[GW (G0W0@r²SCAN)] antimonselite (antimony triselenide): calculated bandgap energy = 1.5 eV; vs experiment: band gap = 1.2 eV (orthorhombic, 0 K, approximate)
[HSE06 hybrid DFT] Y2HfSnW2O12 (P2): calculated bandgap energy = 1.6 eV
[EV93] InGa3N3As (R3m): calculated bandgap energy = 0.0 eV
[HSE06 hybrid DFT] tetragonal Bi4Ni4ZrHf2 (I-42m): calculated bandgap energy = 0.7 eV
[HSE06 hybrid DFT] orthorhombic Nb3HfBe8 (Fmmm): calculated bandgap energy = 0.0 eV
[HSE06 hybrid DFT] Ca2MgI6 (P-31m): calculated bandgap energy = 3.4 eV
[r²SCAN+rVV10] KCeInSe3 (P21/m): calculated bandgap energy = 0.0 eV
[HSE06 hybrid DFT] monoclinic ZnCa2P2 (P21/c): calculated bandgap energy = 1.9 eV
[HSE06 hybrid DFT] tetragonal PbInFr (P4/nmm): calculated bandgap energy = 0.0 eV
[HSE06 hybrid DFT] (Y0.75Sc0.25)2Si2O7 (C2/m), configurationally random alloy: calculated bandgap energy = 6.5 eV
[HSE06 hybrid DFT] orthorhombic C4H10I3NOPb (P212121): calculated bandgap energy = 3.8 eV
[r²SCAN+U] rhombohedral SnMnF6 (R-3): calculated bandgap energy = 3.0 eV
[HSE06 hybrid DFT] monoclinic lithium vanadium pyrophosphate (P21): calculated bandgap energy = 3.3 eV
[HSE06 hybrid DFT] Ga4Hf5O16 (C2/m): calculated bandgap energy = 5.3 eV
[vdW-DF3-opt1] tetragonal strontium zinc tungstate (I4/m): calculated bandgap energy = 3.1 eV
[optPBE-vdW] FePd4 (I4/m), (110) surface, 4.3 Å film: calculated bandgap energy = 0.0 eV
[r2SCAN meta-GGA] CdGaSbS (Pmm2): calculated bandgap energy = 0.0 eV
[GW (G0W0@r²SCAN)] tetragonal potassium pentafluoroaluminate (P4/mmm): calculated bandgap energy = 11.6 eV
[HSE06 hybrid DFT] RbAuInCl6 (C2): calculated bandgap energy = 1.8 eV
[r2SCAN meta-GGA] rhombohedral Ta5Hf4NaC8Sb2 (R-3m): calculated bandgap energy = 0.0 eV
[HSE06 hybrid DFT] orthorhombic SnAg2Se3 (Cmc21): calculated bandgap energy = 0.7 eV; vs experiment: SnAg2Se3 (phase not stated): band gap = 0.81 eV (293 K, photoelectric gap, photoconductivity)
[r2SCAN meta-GGA] tetragonal Nd4Sb2O (I4/mmm) (remark: 4f levels left out): calculated bandgap energy = 0.0 eV
[r2SCAN meta-GGA] monoclinic NbTiCa2O6 (P21/c): calculated bandgap energy = 0.0 eV
[HSE06 hybrid DFT] sinnerite (Cu6As4S9): calculated bandgap energy = 1.1 eV
[HSE06 hybrid DFT] orthorhombic Zn2OCl2 (Fddd): calculated bandgap energy = 3.9 eV
[HSE06 hybrid DFT] K3CuNi2F9 (C2/m): calculated bandgap energy = 4.3 eV
[HSE06 hybrid DFT] Mn2Te2S (R-3m): calculated bandgap energy = 0.0 eV
[PBEsol+D3] orthorhombic BaSeI (Immm): calculated bandgap energy = 2.1 eV
[HSE06 hybrid DFT] alpha-samarium(III) sulfide (remark: 4f levels left out): calculated bandgap energy = 1.3 eV; vs experiment: band gap = 1.71 eV (orthorhombic)
[GW (G0W0@r²SCAN)] orthorhombic C4H3F2N (Pbca): calculated bandgap energy = 6.2 eV
[DFT (PBE)] orthorhombic ZnErCsSe3 (Cmcm) (remark: 4f levels left out): calculated bandgap energy = 2.2 eV; vs experiment: optical gap = 2.56 eV (for the face normal to the 10.9 Å axis, at an unstated temperature, by optical absorption, on a single crystal)
[HSE06 hybrid DFT] monoclinic C2H3CuN4 (P21/c): calculated bandgap energy = 3.8 eV